DFT results

With r²SCAN, we obtain for Ag4PaF10 in I4/m an energy above the hull (EAH) of 17 meV per atom, an atomisation energy per atom of 4.14 eV atom⁻¹, a DOS at the Fermi level of 0.76 per eV per atom, a bare electronic specific heat coefficient γ of 27.0 mJ/(mol K²), a ρ of 6.44 g cm⁻³ and an energy of formation including the spin-orbit interaction of -2.370 eV atom⁻¹.

Calculations on V2Re in I4/mmm with r²SCAN yield an energy above the hull (EAH) of 0.0 meV per atom, an atomisation energy per atom of 6.02 eV atom⁻¹, a DOS at the Fermi level of 0.44 per eV per atom, a bare electronic specific heat coefficient γ of 3.09 mJ/(mol K²), a ρ of 11.77 g cm⁻³ and an energy of formation including the spin-orbit interaction of -0.377 eV atom⁻¹.

Calculations on VCrIrPt in Pmmm with r²SCAN yield an energy above the hull (EAH) of 75 meV per atom, an atomisation energy per atom of 5.71 eV atom⁻¹, a DOS at the Fermi level of 0.76 per eV per atom, a bare electronic specific heat coefficient γ of 7.16 mJ/(mol K²), a ρ of 14.62 g cm⁻³ and an energy of formation including the spin-orbit interaction of -0.463 eV atom⁻¹.

Calculations on ZrTaCo in Fmmm with r²SCAN yield an energy above the hull (EAH) of 72 meV per atom, an atomisation energy per atom of 6.27 eV atom⁻¹, a DOS at the Fermi level of 0.81 per eV per atom, a bare electronic specific heat coefficient γ of 5.73 mJ/(mol K²), a ρ of 11.08 g cm⁻³ and an energy of formation including the spin-orbit interaction of -0.151 eV atom⁻¹.

Calculations on BaRuZn2Ge in P4/mmm with r²SCAN yield an energy above the hull (EAH) of 35 meV per atom, an atomisation energy per atom of 3.40 eV atom⁻¹, a DOS at the Fermi level of 0.28 per eV per atom, a bare electronic specific heat coefficient γ of 3.25 mJ/(mol K²) and a ρ of 6.46 g cm⁻³.

Experimentally, Mn3Si (Fm-3m) has a Sommerfeld coefficient of 68.8 mJ/(mol K²) (roughly, at low temperatures, from the heat capacity, on a polycrystal). Experimentally, Mn3Si (low temperature form, Fm-3m) has a density of 6.71 g/cm³ (pycnometry). Calculations on trimanganese silicide (Mn3Si) in Pmm2 with r²SCAN yield an energy above the hull (EAH) of 121 meV per atom, an atomisation energy per atom of 3.75 eV atom⁻¹, a DOS at the Fermi level of 0.64 per eV per atom, a bare electronic specific heat coefficient γ of 6.08 mJ/(mol K²) and a ρ of 6.18 g cm⁻³.

In experiments on U2Pt2In (P4/mbm), the Sommerfeld coefficient is 850 mJ/(mol K²) (U3Si2 type). With r²SCAN, we obtain for U2Pt2In in P4/mbm an energy above the hull (EAH) of 0.0 meV per atom, an atomisation energy per atom of 5.74 eV atom⁻¹, a DOS at the Fermi level of 1.02 per eV per atom, a bare electronic specific heat coefficient γ of 12.05 mJ/(mol K²), a ρ of 14.41 g cm⁻³ and an energy of formation including the spin-orbit interaction of -0.803 eV atom⁻¹.

Calculations on CrCoAl12 in Amm2 with r²SCAN yield an energy above the hull (EAH) of 44 meV per atom, an atomisation energy per atom of 3.79 eV atom⁻¹, a DOS at the Fermi level of 0.22 per eV per atom, a bare electronic specific heat coefficient γ of 7.3 mJ/(mol K²) and a ρ of 3.44 g cm⁻³.

Calculations on Pd6Ag2S in Fm-3m with r²SCAN yield an energy above the hull (EAH) of 0.0 meV per atom, an atomisation energy per atom of 3.86 eV atom⁻¹, a DOS at the Fermi level of 0.30 per eV per atom, a bare electronic specific heat coefficient γ of 6.39 mJ/(mol K²) and a ρ of 10.2 g cm⁻³.

With r²SCAN, we obtain for La6YAl in P4/mmm an energy above the hull (EAH) of 59 meV per atom, an atomisation energy per atom of 3.98 eV atom⁻¹, a DOS at the Fermi level of 1.23 per eV per atom, a bare electronic specific heat coefficient γ of 23.28 mJ/(mol K²) and a ρ of 5.85 g cm⁻³.

With r²SCAN, we obtain for La2MnPd3P4 in P-4m2 an energy above the hull (EAH) of 52 meV per atom, an atomisation energy per atom of 4.75 eV atom⁻¹, a DOS at the Fermi level of 0.32 per eV per atom, a bare electronic specific heat coefficient γ of 7.6 mJ/(mol K²) and a ρ of 7.10 g cm⁻³.

Calculations on La12Rh6In in Im-3 with r²SCAN yield an energy above the hull (EAH) of 19 meV per atom, an atomisation energy per atom of 4.96 eV atom⁻¹, a DOS at the Fermi level of 0.93 per eV per atom, a bare electronic specific heat coefficient γ of 41.8 mJ/(mol K²) and a ρ of 7.14 g cm⁻³.

With r²SCAN, we obtain for TiCo4Ga5 in P4/mmm an energy above the hull (EAH) of 80 meV per atom, an atomisation energy per atom of 4.02 eV atom⁻¹, a DOS at the Fermi level of 0.45 per eV per atom, a bare electronic specific heat coefficient γ of 10.6 mJ/(mol K²) and a ρ of 8.45 g cm⁻³.

Calculations on TaV5Cr6 in Cmmm with r²SCAN yield an energy above the hull (EAH) of 87 meV per atom, an atomisation energy per atom of 4.30 eV atom⁻¹, a DOS at the Fermi level of 0.91 per eV per atom, a bare electronic specific heat coefficient γ of 25.8 mJ/(mol K²), a ρ of 7.81 g cm⁻³ and an energy of formation including the spin-orbit interaction of 0.050 eV atom⁻¹.

With r²SCAN, we obtain for Co6Al5Si in Cmmm an energy above the hull (EAH) of 0.0 meV per atom, an atomisation energy per atom of 4.79 eV atom⁻¹, a DOS at the Fermi level of 0.23 per eV per atom, a bare electronic specific heat coefficient γ of 6.4 mJ/(mol K²) and a ρ of 6.39 g cm⁻³.

Calculations on LaYZnAl in F-43m with r²SCAN yield an energy above the hull (EAH) of 47 meV per atom, an atomisation energy per atom of 3.66 eV atom⁻¹, a DOS at the Fermi level of 0.68 per eV per atom, a bare electronic specific heat coefficient γ of 6.40 mJ/(mol K²) and a ρ of 5.25 g cm⁻³.

With r²SCAN, we obtain for Zr2Zn2In in P4/mbm an energy above the hull (EAH) of 47 meV per atom, an atomisation energy per atom of 3.71 eV atom⁻¹, a DOS at the Fermi level of 0.42 per eV per atom, a bare electronic specific heat coefficient γ of 5.00 mJ/(mol K²) and a ρ of 7.49 g cm⁻³.

Calculations on ErZn2 in Imma with r²SCAN yield an energy above the hull (EAH) of 0.0 meV per atom, a DOS at the Fermi level of 0.48 per eV per atom, a bare electronic specific heat coefficient γ of 3.39 mJ/(mol K²) and a ρ of 8.66 g cm⁻³.

With r²SCAN, we obtain for MoCrNiRu in Pmmm an energy above the hull (EAH) of 109 meV per atom, an atomisation energy per atom of 4.94 eV atom⁻¹, a DOS at the Fermi level of 0.61 per eV per atom, a bare electronic specific heat coefficient γ of 5.72 mJ/(mol K²) and a ρ of 9.89 g cm⁻³.

Calculations on Cs3Rb3AlF8 in R-3m with r²SCAN yield an energy above the hull (EAH) of 49 meV per atom, an atomisation energy per atom of 4.00 eV atom⁻¹, a DOS at the Fermi level of 0.10 per eV per atom, a bare electronic specific heat coefficient γ of 3.6 mJ/(mol K²) and a ρ of 3.78 g cm⁻³.

With r²SCAN, we obtain for NiAuZn in Cm an energy above the hull (EAH) of 50 meV per atom, an atomisation energy per atom of 3.31 eV atom⁻¹, a DOS at the Fermi level of 0.30 per eV per atom, a bare electronic specific heat coefficient γ of 2.13 mJ/(mol K²), a ρ of 12.9 g cm⁻³ and an energy of formation including the spin-orbit interaction of -0.143 eV atom⁻¹.

With r2SCAN+rVV10, we obtain for Cs3Cu2CdBr9 in P-3m1 an energy above the hull (EAH) of 35 meV per atom, an atomisation energy per atom of 2.89 eV atom⁻¹, a DOS at the Fermi level of 0.24 per eV per atom, a bare electronic specific heat coefficient γ of 8.4 mJ/(mol K²) and a ρ of 5.13 g cm⁻³.

With r²SCAN, we obtain for U2Ti3Si4 in P2_1/c an energy above the hull (EAH) of 0.0 meV per atom, an atomisation energy per atom of 5.50 eV atom⁻¹, a DOS at the Fermi level of 0.81 per eV per atom, a bare electronic specific heat coefficient γ of 17.28 mJ/(mol K²), a ρ of 7.64 g cm⁻³ and an energy of formation including the spin-orbit interaction of -0.666 eV atom⁻¹.

With r²SCAN, we obtain for Mn2RuN in R3m an energy above the hull (EAH) of 101 meV per atom, an atomisation energy per atom of 4.68 eV atom⁻¹, a DOS at the Fermi level of 0.57 per eV per atom, a bare electronic specific heat coefficient γ of 5.32 mJ/(mol K²) and a ρ of 8.34 g cm⁻³.